First-principles data

I6 Rb1 Sn1 Tm1 in P312
functional: r2SCAN+rVV10
formation energy: -1.2 eV/atom

C1 Ga2 Ti6 in Fm-3m, spin-restricted
functional: r²SCAN
formation energy: -0.5 eV/atom

As2 Be4 K1 P1 in C2/m
functional: r²SCAN
formation energy: -0.3 eV/atom

As5 Cs6 In3 in Cmce
functional: r2SCAN+rVV10
formation energy: -0.6 eV/atom

ordered BeZnTe1.5S0.5 in Cm
functional: PBEsol
formation energy: -0.5 eV/atom

CdS0.636Se0.364 in P6_3mc, configurationally random alloy
functional: r2SCAN+rVV10
formation energy: -0.8 eV/atom

C1 Sc1 Sn1 Ti1 in P-3m1
functional: r²SCAN
formation energy: -0.8 eV/atom

La5 Mg4 Zn4 in I4/m
functional: r²SCAN
formation energy: -0.2 eV/atom

Pb1 Pt1 Sr1 in P2_13
functional: r²SCAN
formation energy: -0.7 eV/atom

Cd6ZnSe3Te4 in R3m
functional: PBEsol
formation energy: -0.5 eV/atom

Al2 Ni1 Rh1 in P4/mmm
functional: r²SCAN
formation energy: -0.9 eV/atom

B2 ScRu
functional: LAK
formation energy: -0.6 eV/atom
experiment: formation enthalpy = -0.461 eV per atom (by direct synthesis calorimetry)